DFT-PBEsol gives tetragonal TaHfN in P4/nmm, tetragonal a mean atomic volume of 14 Å³ per atom.

r2SCANh predicts that rutile titanium(IV) oxide has a mean atomic volume of 10 Å³ per atom. As measured, TiO2 (P42/mnm) has a volume of 10.41 Å³/atom (diffraction).

revPBE gives cubic AlNbNi2 in Fm-3m, cubic a mean atomic volume of 14 Å³ per atom.

r2SCAN+rVV10 predicts that tetragonal Ag6SiO8S in I4_1/amd, tetragonal has a mean atomic volume of 13 Å³ per atom. As measured, it has a volume of 13.75 Å³/atom (diffraction).

BEEF-vdW predicts that Ca3ZnO in Pm-3m has a mean atomic volume of 23 Å³ per atom.

DFT-r2SCAN predicts that monoclinic Pb2NaK3O6 in C2/m, monoclinic has a mean atomic volume of 15 Å³ per atom.

SevenNet-l3i5 (machine-learned potential) predicts that tetragonal Fe2GdSi2 in I4/mmm, tetragonal has a mean atomic volume of 15 Å³ per atom.

DFT-r2SCAN gives hexagonal Zn2Pt3Mg3 in P6_3/mcm, hexagonal a mean atomic volume of 16 Å³ per atom.

DFT-r2SCAN gives Co4Rh in I4/m a mean atomic volume of 12 Å³ per atom.

DFT-r2SCAN predicts that monoclinic Ra2NpO10P2 in C2/m, monoclinic has a mean atomic volume of 17 Å³ per atom.

DFT-HSE06 gives KLi6TaO6 in R-3m a mean atomic volume of 10 Å³ per atom.

MACE-MPA-0 (machine-learned potential) gives orthorhombic TaMg3N3 in Cmcm, orthorhombic (-2% biaxial strain in the (100) plane) a mean atomic volume of 13 Å³ per atom.